Calculated properties

crystal	symmetry	case	functional	remark	result	observed
tetragonal SrLaNiO4	I4mm	(100) surface plane, 9.5 Å film	PBEsol+DMFT	-	Sommerfeld coefficient γ 45.269 mJ/(mol K²)	-
monoclinic BiTeSe4	P2/m	-	r2SCAN+rVV10	-	energy above hull (E_hull) 96 meV atom⁻¹; E_coh per atom 2.74 eV per atom; electronic density of states at the Fermi level N(EF) 0.50 per eV per atom; Sommerfeld constant without mass enhancement 7.08 mJ/(mol K²); mass density 6.53 g/cm³; formation energy with SOC -0.045 eV per atom	-
AlB2-type CrB2	P6/mmm	-1% biaxial strain in the (0001) plane	PBEsol+DMFT	-	Sommerfeld coefficient γ 13.758 mJ/(mol K²)	CrB2 (P6/mmm): Sommerfeld coefficient 12.99 mJ/(mol K²) (at a low temperature, from the heat capacity, on a single crystal)
tetragonal Ga4Fe4N	I4/mmm	-	PBEsol+DMFT	-	Sommerfeld coefficient γ 46.575 mJ/(mol K²)	-
amorphous Te-S-Si-Sb (23 at.% S, 16 at.% Si and 12 at.% Sb, balance Te)	-	-	r2SCAN+rVV10	a learned potential made the glass	vibrational contribution to the entropy at 300 K 4.94 k_B per atom; ZPE 31.6 meV atom⁻¹	-
ScFeRu	Imma	-	DFT-r2SCAN	-	energy above hull (E_hull) 34 meV atom⁻¹; E_coh per atom 5.33 eV per atom; electronic density of states at the Fermi level N(EF) 0.63 per eV per atom; Sommerfeld constant without mass enhancement 4.47 mJ/(mol K²); mass density 7.18 g/cm³	-
tetragonal La4ScZn5	P4/mmm	-	DFT-r2SCAN	-	energy above hull (E_hull) 28 meV atom⁻¹; E_coh per atom 3.03 eV per atom; electronic density of states at the Fermi level N(EF) 0.98 per eV per atom; Sommerfeld constant without mass enhancement 23.2 mJ/(mol K²); mass density 6.24 g/cm³	-
cubic LaYAuZn	F-43m	-	DFT-r2SCAN	-	energy above hull (E_hull) 69 meV atom⁻¹; E_coh per atom 3.81 eV per atom; electronic density of states at the Fermi level N(EF) 0.60 per eV per atom; Sommerfeld constant without mass enhancement 5.68 mJ/(mol K²); mass density 8.16 g/cm³; formation energy with SOC -0.590 eV per atom	-